Compound	Symmetry	System	Functional	Remark	Result	observed
Nd5Mn2O12	C2/m	-	hybrid DFT (HSE06)	4f levels left out	calculated single-spin-channel band gap 4.04 eV	-
rhodochrosite (MnCO3)	R-3c	at 300 K	r2SCAN+U	-	median phonon MFP for thermal transport 15 nm; median speed of heat-carrying phonons 3.1 km/s; κ-weighted median phonon relaxation time 4.3 ps	-
La2Ce2H9	I4/mmm	-	DFT (r2SCAN)	-	n(La 5d) per atom summed over filled states 1.9; occupied La 5d band center relative to the Fermi level -3.37 eV; n(La 4f) per atom summed over filled states 0.2; occupied La 4f band center relative to the Fermi level -3.15 eV; n(Ce 5d) per atom summed over filled states 1.9; occupied Ce 5d band center relative to the Fermi level -3.20 eV	-
AgF5Rb2	P4/mmm, tetragonal	-0.5% uniaxial strain along [100]	PET-OMat-S (machine-learned potential)	-	average volume per atom 21 A^3/atom	-
C14H12BrF3O2	P2_1, monoclinic	-	hybrid DFT (HSE06)	-	calculated band gap 5.0 eV	-
Br6Cs3Ti	C2/c, monoclinic	-	hybrid DFT (HSE06)	-	highest Ti on-site moment magnitude within atom-centered spheres 0.88 μ_B	-
MgPb3S4	R-3m, rhombohedral	-	r2SCAN+rVV10	-	formation enthalpy -0.9 eV per atom	-
O4SiZn2	I-42d, tetragonal	-	r2SCAN shifted to the HSE06 gap	-	refractive index perpendicular to the c axis at 589 nm 1.76; n (E ∥ c, λ = 589 nm) 1.74	O4SiZn2 (willemite, R-3): refractive index = 1.69 (single crystal, at 589 nm, in the basal plane), refractive index = 1.719 (single crystal, at 589 nm, along c)
B4Mn	Immm, orthorhombic	-	DFT (r2SCAN)	-	calculated band gap 0.0 eV	-
ZrTe3	P21/m	-	PBEsol with spin–orbit coupling	-	ρ(300 K) 40 uOhm cm	resistivity = 200 μΩ cm (single crystal, 300 K, four-probe)
AlAs3GaIn	C222_1, orthorhombic	-	PET-OMAD-S+D3(BJ) (machine-learned potential)	-	formation enthalpy -0.2 eV per atom	-
Ba2Ni2In	R-3m	-	PBEsol+DMFT	-	highest long-lived on-site d-electron moment in the paramagnetic (PM) phase 0.059 μ_B; largest instantaneous d-shell magnetic moment 0.920 μ_B; mass enhancement factor 1.143	-
C6H7ClN2O3	P2_1/c, monoclinic	-	r2SCAN+rVV10	-	average volume per atom 10 A^3/atom	volume = 10.57 Å³/atom (150 K, diffraction)
Hf3CoN	Cmcm	-	r2SCAN with spin–orbit coupling	-	spin part of the magnetisation 0.11 T	-
Nb	-	Cr_Nb defect, 1 in 32	AM05	-	electronic DOS in a window of about ±0.4 eV centered on the Fermi energy 1.400 states/eV per atom	-
CdMgSe4Zn2	Cm, monoclinic	-	hybrid DFT (HSE06)	-	unit cell dimension a 13.75 angstrom; b lattice parameter 4.142 angstrom; unit cell dimension c 7.220 angstrom; mass density 4.781 g cm⁻³; ⟨dNN⟩ 2.505 angstrom; angle β between the conventional lattice vectors a and c 99.83 °	-
Co3Au3In2	Pm	-	hybrid DFT (HSE06)	doubtful: it includes the strain energy of another functional's geometry	formation enthalpy -0.1 eV per atom	-
Bi4O7	P-1, triclinic	-	DFT (r2SCAN)	-	ion-clamped dielectric constant 6.09; ionic dielectric constant 29.4; refraction index 2.47; birefringence Δn 0.147; below-gap reflectance 0.179; αe 25.8 Å³ per formula unit	-
hexagonal NbSi2	-	-	MS2	-	formation enthalpy -0.4 eV per atom	formation enthalpy = -134.2 kJ/mol
monoclinic Te2V	C2/m, monoclinic	-	DFT-LDA	-	magnetization M 0.0 Bohr magnetons per atom	-
GaW15	Pm-3m, cubic	-	DFT (r2SCAN)	-	mass density 18.55 g cm⁻³; E_coh 7.58 eV per atom; N(EF) 0.389 per eV per atom	-
InGa2N2As	P3m1	(11-20) surface, 7.1 Å film	DFT (r2SCAN)	-	⟨dNN⟩ 2.010 angstrom; geometric slab thickness excluding atomic radii 6.745 angstrom; minimum atomic pair distance r_min 1.848 angstrom	-
Al2LaPt3	P6/mmm, hexagonal	-	DFT (r2SCAN)	-	n(La 5d) per atom summed over filled states 2.1; occupied La 5d band center relative to the Fermi level -3.14 eV; n(La 4f) per atom summed over filled states 0.2; occupied La 4f band center relative to the Fermi level -2.39 eV; n(Pt 5d) per atom summed over filled states 9.0; occupied Pt 5d band center relative to the Fermi level -4.07 eV	-
Mg2IrCu3	R-3m	-	DFT (r2SCAN)	-	average volume per atom 14 A^3/atom	-